- TiVGeN in P-3m1: DFT (r2SCAN) quadrupole coupling size (V) 0.413 MHz, highest NQR line (V) 0.089 MHz, field gradient Vzz (Ge) -18.9 ×10²¹ V/m², field gradient's asymmetry (Ge) 0.00, quadrupole coupling size (Ge) 89.6 MHz, highest NQR line (Ge) 14.9 MHz
- BaGeZn in No. 194, +2.4% biaxial strain in the (0001) plane, other dimensions held: DFT-PBEsol lowest optical phonon at the zone centre (negative if imaginary) 60.96 cm⁻¹
- BO4Ta in No. 141, temperature: 300: Boltzmann equation in r2SCAN mean lattice thermal conductivity at 300 K by the Boltzmann equation in r2SCAN 46.13 W/(m K), lattice thermal conductivity in its worst direction at 300 K by the Boltzmann equation in r2SCAN 43.20 W/(m K), ratio of the best direction's lattice thermal conductivity to the worst's at 300 K by the Boltzmann equation in r2SCAN 1.20, mean width of the phonons, as a share of their frequency, at 300 K by the Boltzmann equation in r2SCAN 0.65 %, share of the lattice thermal conductivity that is tunnelling between modes at 300 K by the Boltzmann equation in r2SCAN 0.99 %
- Cu2NiTh in No. 166, (01-12) face, no spin: DFT (r2SCAN) surface energy 1.42 J/m²
- La3NOS2 in No. 12: DFT (r2SCAN) mean electron effective mass 1.10 electron masses
- rhombohedral C6Ca: DFT (r2SCAN) resistivity at 300 K 17.8 μΩ cm [observed: resistivity = 46 μΩ cm (in the basal plane, 300 K, dc four-probe)]
- HfN4Na2Np in No. 10: DFT (r2SCAN) electron density of states mass 9.4 m_e, effective density of conduction states at 300 K 7.2e+20 per cm³, distance to the next conduction band of its spin 0.00 eV, hole mass 2.4 m_e, hole density of states mass 3.5 m_e, effective density of valence states at 300 K 1.7e+20 per cm³
- Sn2PtS6 in P-3m1: r2SCAN+rVV10 density 5.340 g/cm³, mean distance to the nearest neighbour 2.509 Å, lattice constant a 3.621 Å, lattice constant c 17.12 Å, mean distance from the Sn site to its 6 nearest neighbours 2.561 Å